DFT results

Calculations on trigonal LaGaGeI (space group P-3m1) with HSE06 yield a calculated min. direct gap of 0.98 eV. Calculations on tetragonal K2MoCl4 (space group I4/mmm) with HSE06 yield a calculated min. direct gap of 3.36 eV. Calculations on tetragonal MgCdSn2P4 (space group I-4) with HSE06 yield a calculated min. direct gap of 1.72 eV. Calculations on trigonal cesium hexafluorogermanate (space group P-3m1) with r²SCAN yield a calculated min. direct gap of 7.29 eV. With HSE06, we obtain for rhombohedral RbBS2 (space group R-3c) a calculated min. direct gap of 3.86 eV. Calculations on orthorhombic TlBiMo2O8 (space group Ima2) with r²SCAN yield a calculated min. direct gap of 2.74 eV. Calculations on tetragonal potassium tetrabromopalladate (space group P4/mmm) with HSE06 yield a calculated min. direct gap of 2.52 eV. When it is measured, the optical gap is 1.82 eV (single crystal, 8 K, optical absorption). With HSE06, we obtain for NaBO2 (space group R-3c) a calculated min. direct gap of 6.04 eV. With HSE06, we obtain for triclinic TcAsP3 (space group P-1) a calculated min. direct gap of 1.27 eV. With HSE06, we obtain for orthorhombic PdCrO4 (space group Cmcm) a calculated min. direct gap of 2.13 eV. Calculations on monoclinic Li5Sc2TaO8 (space group C2) with r²SCAN yield a calculated min. direct gap of 4.29 eV. With HSE06, we obtain for monoclinic CuMnF4 (space group C2/m) a calculated min. direct gap of 3.18 eV and a ρ of 4.29 g/cc. Calculations on Rb2NaInF6 (space group Fm-3m) with HSE06 yield a calculated min. direct gap of 7.71 eV, a ρ of 4.20 g/cc and a decomposition energy ΔEd (compound minus competing phases) of -32 meV per atom. With r²SCANh, we obtain for MgTiO2 (space group Cm) a calculated min. direct gap of 1.23 eV and a ρ of 4.53 g/cc. Calculations on trigonal Rb3BiF6 (space group P-31c) with HSE06 yield a calculated min. direct gap of 6.29 eV. Calculations on SrMg2In2N4 (space group Cm) with HSE06 yield a calculated min. direct gap of 1.68 eV.